r²SCAN run on SrAgF6 (strontium silver fluoride) (R-3m) finished: formation energy = -2.2 eV per atom
r²SCAN+rVV10 run on YS2Cl2 (P-1) finished: formation energy = -1.8 eV per atom
r²SCAN run on Pt-In-Sn compound Pt5InSn (P4/mmm) finished: formation energy = -0.4 eV per atom
r²SCAN+rVV10 run on Tl4Si2Te5Se (P-1) finished: formation energy = -0.3 eV per atom
r²SCAN run on PtAu3Ga2 (Cmc21) finished: formation energy = -0.3 eV per atom
PBEsol run on Pb8S5Se3 (C2/m), C2/m order with 38% unlike pairs finished: formation energy = -0.5 eV per atom
PBEsol+D3(BJ) run on CsNa2BiBr6 (R3) (remark: doubtful: it includes the strain energy of another functional's geometry) finished: formation energy = -1.5 eV per atom
r²SCAN+rVV10 run on La6FeBr10 (lanthanum iron bromide) (P41) finished: formation energy = -1.9 eV per atom
rMS-RPBEl run on Hf-Cu compound HfCu3 (Pm-3m) finished: formation energy = 0.1 eV per atom
rev-vdW-DF2 run on D022 vanadium trialuminide finished: formation energy = -0.3 eV per atom; vs observed: formation enthalpy = -111 kJ/mol (at 298 K, by calorimetry)
r²SCAN+rVV10 run on Na2InGaTe4 (sodium indium gallium telluride) (I-42m) finished: formation energy = -0.7 eV per atom
r²SCAN run on K14Ba2O9 (potassium barium oxide) (P-3) finished: formation energy = -1.4 eV per atom
r²SCAN run on LaGa3O3 (lanthanum gallium oxide) (P21) finished: formation energy = -2.1 eV per atom
r²SCAN run on TmSiO (P63mc) finished: formation energy = -2.4 eV per atom
AM05 run on Mn-Fe-Pt-Pd compound Mn4FePtPd4 (P4mm) (remark: not the ground state; doubtful: it includes the strain energy of another functional's geometry) finished: formation energy = 0.0 eV per atom
r²SCAN run on VWCu2 (F-43m) finished: formation energy = 0.5 eV per atom